Task: estimate the DFT-r2SCAN result for the (001) MgZn₂ surface (space group C2/c) (4.8 Å thick layer).
Answer: mean distance to the nearest neighbour 2.740 Å, distance between the film's outermost nuclei 2.888 Å and shortest distance between two atoms 2.718 Å

Task: estimate the r2SCAN+rVV10 result for GeSi₃Te₄ (space group R3m).
Answer: formation energy 0.2 eV per atom

Task: estimate the r2SCAN+U result for Cs₂Mn(CO₃)₂ (space group R3̄m).
Answer: net magnetic moment 0.0 μB per atom

Q: What does DFT-r2SCAN give for AcOBr (space group P4/nmm)?
A: The highest polar longitudinal frequency is 500 cm-1.

Task: estimate the r2SCANh result for CsRbBr₂F₁₂ (space group R3̄m) (remark: doubtful: it includes the strain energy of another functional's geometry).
Answer: energy of mixing from CsBrF6 and RbBrF6 in the R-3m structure 1.542 meV/atom

Task: estimate the HSE06 with spin–orbit coupling result for Sn3As2Te2S4 (space group R-3m).
Answer: undoped Seebeck coefficient (300 K) 43 μV/K, undoped Seebeck coefficient (600 K) 50 μV/K and undoped Seebeck coefficient (900 K) 31 μV/K

Q: What does DFT-r2SCAN give for La₃(BO₃)S₃ (space group P1̄) (at 300 kelvin)?
A: The median free path (heat carriers) is 38 nm, the median speed (heat carriers) is 2.6 km/s and the median lifetime (heat carriers) is 12 ps.

Q: What does DFT-r2SCAN give for LiCo₂Ge (space group Fm3̄m)?
A: The volume is 11 Å³ per atom.
Measurements on it find a volume of 11.41 Å³/atom (diffraction).

Task: estimate the DFT-HSE06 result for SrPb₂CrCl₈ (space group P2/m).
Answer: calculated least direct gap 3.06 eV and calculated band gap with spin-orbit coupling 3.03 eV

Q: What does DFT-r2SCAN give for a randomly substituted solid solution of Cu₀.₆₂₅Zn₀.₃₇₅WO₄ (space group P2/c) (remark: The cell didn't keep the structure that is given, since it was strained by 5%, so its values are those of a distorted form)?
A: The formation energy is -1.9 eV per atom.

Q: What does r2SCAN+U give for the (010) Y₅Co₂O₁₂ surface (space group P1) (2 Y termination above 4 O, from the bulk band edges)?
A: The surface ionization energy is 4.0 eV.

Q: What does r2SCAN+rVV10 shifted to the HSE06 gap give for Mg₂Cd₂O₃(OH)₂ (space group P3̄m1)?
A: The onset of direct absorption at 1 per μm is 2.93 eV, the calculated onset above band gap is 0.18 eV, the onset of direct absorption at 10 per μm is 4.34 eV, the direct absorption at 589 nm is 0.00 per μm and the efficiency of an ideal solar cell 0.5 μm thick by direct absorption is 4.3 %.

Task: estimate the r2SCAN+rVV10 result for Rb3SmHo2Te6 (space group C2/m).
Answer: nearest neighbours (Ho–Te) 3.08 Å, nearest neighbours (Sm–Te) 3.14 Å and nearest neighbours (Rb–Te) 3.58 Å

Q: What does DFT-r2SCAN give for Li₂MnNpO₆ (space group R3)?
A: The electron mass (in the ab plane) is 2.3 m_e and the electron mass (along c) is 1.4 m_e.

Task: estimate the DFT-r2SCAN result for LiGaW₂O₈ (space group P2/c) (at 300 kelvin).
Answer: frequency below which heat is carried (50%) 66 cm-1 and frequency below which heat is carried (90%) 214 cm-1

Q: What does DFT-PBEsol give for CaAl₂S₄ (space group I4/m) (remark: without LO-TO splitting)?
A: The highest zone-center phonon frequency is 504 cm⁻¹.